GaZnScLa (F4̄3m, No. 216) by r²SCAN => formation energy -0.46 eV per atom
TiZnF₆ (Fm3̄m, No. 225) by DFT-LDA (remark: doubtful: it includes the strain energy of another functional's geometry) => formation energy -3.19 eV per atom
Li3CeNp2Se6 (C2/m) by r²SCAN => formation energy -1.81 eV per atom
TlAsSe₂ (P2₁/c, No. 14) by OFR2 => formation energy -0.25 eV per atom
Pb5SnTe6 (P-3m1) by r2SCAN+rVV10 (remark: doubtful: it includes the strain energy of another functional's geometry) => formation energy -0.47 eV per atom
Lu₂Se₂S (Fddd, No. 70) by r2SCAN+rVV10 => formation energy -2.17 eV per atom
Nb0.5Ta0.5B2 (P6/mmm), random alloy by r²SCAN => formation energy -0.72 eV per atom
LaYAgSn (F-43m) by r²SCAN => formation energy -0.57 eV per atom
MgCu₄Zr (F4̄3m, No. 216) by r²SCAN => formation energy -0.16 eV per atom
Cs₂TeSe₄ (C2/m, No. 12) by r2SCAN+rVV10 => formation energy -0.78 eV per atom
Zn₂OS (Pna2₁, No. 33) by HSEsol => formation energy -1.23 eV per atom
CsNO3 (P31) by r2SCAN+rVV10 => formation energy -1.14 eV per atom [expt.: formation enthalpy -506.1 kJ/mol (298.15 K, National Bureau of Standards evaluation of thermochemical measurements)]
AuNi₂La₄ (Cc, No. 9) by r²SCAN => formation energy -0.39 eV per atom
α-MnAs (P63/mmc) by GGA-PBEsol => formation energy -0.19 eV per atom [expt.: formation enthalpy -57 kJ/mol (hexagonal, 298 K)]
HfSeS (P3m1, No. 156) by r2SCAN+D4 => formation energy -1.68 eV per atom
RhMnBiSe₄ (R3m, No. 160) by r2SCAN+rVV10 => formation energy -0.50 eV per atom
TiYAs (I4/mmm, No. 139) by r²SCAN => formation energy -1.12 eV per atom
AgAlP2S6 (P-31c) by HSE06+D3 => formation energy -0.53 eV per atom
Ni₄PdLa (Cmmm, No. 65) by GGA-PBEsol => formation energy -0.34 eV per atom
PuAgO₄ (C2/m, No. 12) by r2SCAN+U => formation energy -1.74 eV per atom
CuPdRh₆ (C2/m, No. 12) by r²SCAN => formation energy 0.06 eV per atom
CoNaO₂ (Pna2₁, No. 33) by r2SCAN+U => formation energy -1.40 eV per atom
PtCo₃ (Pmmn, No. 59) by r²SCAN => formation energy -0.10 eV per atom
Al₄O₁₁As₂ (R32, No. 155) by r2SCAN+D4 => formation energy -2.43 eV per atom